Simulation summary

formula; space group; system; theory; remark; result; experiment
Nd5Tl3; I4/mcm; -; PBE; -; "density 8.82 g/cm³; energy above competing phases -3 meV/atom; states at Fermi level 1.11 per eV per atom"; -
Si2COS; Cc; -; LDA; doubtful; mean electron effective mass 0.62 m_e; -
Hf2TaC3; P-3m1; -; PBEsol; -; "density of states within about 0.2 eV of the Fermi level 0.231 states/eV per atom; shear modulus (Hill average) 214.6 GPa; Young's modulus (Hill average) 514.8 GPa; elastic constant C11 562.3 GPa; elastic constant C12 136.6 GPa; elastic constant C13 157.8 GPa"; -
PdBi; R3m; -; r2SCAN; -; net magnetic moment 0.00 μB/atom; -
Be2TeSe; P-4m2; -; PBEsol; -; "shear modulus (Hill average) 46.05 GPa; Young's modulus (Hill average) 112.8 GPa; highest zone-centre vibration of the computed cell 590.0 cm⁻¹; energy of mixing from BeTe and BeSe in the F-43m structure 37.38 meV/atom; Poisson's ratio (Hill average) 0.225; longitudinal speed of sound in a polycrystal 5.203 km/s"; -
SrSn2N2; R3m; -; r2SCAN; -; volume 19.8 Å³/atom; -
Mg2Pb; Fm-3m; -; LDA; without LO-TO splitting; highest zone-center phonon frequency 212 cm-1; -
GaN with 24% AlN, doped with 10^16 cm⁻³ Mg, grown at 950 °C with anion share 1 and 10^0 bar of hydrogen, annealed at 950 °C; -; -; HSE (33% exact exchange); hydrogen from H2 or its compound with the anion, whichever gives it the lower chemical potential; acceptor level 0.568 eV; -
Sc2V3C5; C2/m; -; PBE; -; theoretical band gap 0.00 eV; -
nitratine (NaNO3); -; -; r2SCAN; -; net magnetic moment 0.00 μB/atom; -
RbBe2F5; P31m; -; r2SCAN+rVV10; -; "density 3.18 g/cm³; energy above competing phases 12 meV/atom; cohesive energy 5.08 eV/atom"; -
γ-GaSe; R3m; -; DD-RSH-CAM with spin-orbit coupling; -; theoretical band gap 2.18 eV; band gap = 2.0 eV
NbMoN2; P-6m2; neutral molybdenum-on-niobium antisite defect, 36 atoms per supercell, pure elements as reference; r2SCAN+rVV10; -; formation energy 1.61 eV; -
C15 CeNi2; -; -; r2SCAN; -; "shear modulus 44 GPa; Young's modulus 119 GPa"; -
tetragonal PbTiO3; P4mm; -0.8% biaxial strain in the (001) plane; GW (G0W0@PBE); -; theoretical band gap 3.60 eV; -
AuAsSe; Pca21; -; r2SCAN+D4; -; net magnetic moment 0.00 μB/atom; -
Hf2Ru3Si; P63/mmc; -; r2SCAN; -; net magnetic moment 0.00 μB/atom; -
K4Ta4Si3O18; P-43m; -; r2SCAN; -; static dielectric constant 17.0; -
ScTiNbO6; P4_2; -; r2SCAN; -; volume 11.4 Å³/atom; -
Tl4BeO2F2; C2; -; r2SCAN; -; net magnetic moment 0.00 μB/atom; -
zinc blende CdSe; -; -; PBE; doubtful: it includes the strain energy of another functional's geometry; formation energy -0.62 eV/atom; CdSe (hexagonal, P63mc): formation enthalpy = -136 kJ/mol
NbAu2; P6/mmm; -; r2SCAN; -; net magnetic moment 0.00 μB/atom; -
MgPd5Si; P4/mmm; -; r2SCAN; -; net magnetic moment 0.00 μB/atom; -
TiRh3; Pm-3m; -; LDA; -; "density of states within about 0.2 eV of the Fermi level 0.899 states/eV per atom; mean Fermi velocity 4.159 10⁵ m/s"; -